DFT results

r2SCAN+rVV10 gives Cs2ZrSb2 in Ibam a volume per atom of 46.7 A^3/atom.

r²SCAN gives NaSH in P21/m a volume per atom of 17.0 A^3/atom.

HSE gives D0a MoNi3 a volume per atom of 11.4 A^3/atom. Experimentally, it has a volume of 11.90 Å³/atom (diffraction).

r²SCAN gives Zr2Te in Pnma a volume per atom of 23.0 A^3/atom.